Crystal & Symmetry & System & experimental value & Method & Remark & Result \\
\hline
cubic RuCa6O8 & Fm-3m, no. 225 & - & - & r²SCAN & - & average volume per atom 14.0 Å3/atom \\
Mn4As3 & C2/m & - & - & r²SCAN & - & avg. Bader charge (Mn) 0.84 e; avg. Bader charge (As) -1.12 e \\
alpha-SnMnLi2S4 & - & - & - & r2SCAN and HSE06 & signs depend on the cell's orientation & piezoelectric stress constant (e15) 0.13 C/m2; piezoelectric stress constant (e24) 0.12 C/m2; piezoelectric stress constant (e31) 0.17 C/m2; piezoelectric stress constant (e32) 0.17 C/m2; piezoelectric stress constant (e33) -0.32 C/m2 \\
hexagonal PtTe2 & P6_3mc, no. 186 & 2D sheet, 4-layer stack & PtTe2 (1T, P-3m1): work function 4.65 eV (single crystal, (001) face, ultraviolet photoelectron spectroscopy) & rVV10 & doubtful & work function Φ 4.52 eV \\
tetragonal AlMoN2 & I4_1/amd, no. 141 & - & - & r2SCAN+rVV10 & - & average volume per atom 9.3 Å3/atom \\
BaSrAl4O8 & Imm2 & - & - & r²SCAN & - & maximum longitudinal piezoelectric stress coefficient 1.19 C/m2; maximum longitudinal piezoelectric coefficient d33* 10.1 pC/N; largest piezoelectric shear constant d 11.3 pC/N; hydrostatic d coefficient magnitude 5.1 pC/N; maximum g33 over all directions 102 mV m/N; largest squared thickness coupling factor 9.8 % \\
CuPt-ordered Ga0.5Al0.5As & - & conduction-band electrons & - & HSE06+SOC & - & Seebeck coefficient α for a doping density of 1e+18/cm³ at 600 K -336 uV/K; Seebeck coefficient α for a doping density of 1e+19/cm³ at 600 K -190 uV/K; Seebeck coefficient α for a doping density of 1e+20/cm³ at 600 K -149 uV/K \\
tetragonal RuNiCa2Ge2 & P-4m2, no. 115 & - & - & r²SCAN & - & average QTAIM atomic volume of Ca 14.9 Å^3; average QTAIM atomic volume of Ni 14.4 Å^3; average QTAIM atomic volume of Ru 19.4 Å^3; average QTAIM atomic volume of Ge 26.9 Å^3 \\